Computed values

crystal & space group & functional & volume [Å³/atom] & experiment \\
\hline
zinc-blende CdS & - & AM05 & 25 & volume = 24.81 Å³/atom (diffraction) \\
BaAl$_2$Sb$_2$O$_7$ & R32 & r2SCAN & 17 & - \\
Sc2InN3 & P-3m1 & LDA & 11 & - \\
Li3CoO4 & P-1 & r2SCAN+U & 8 & - \\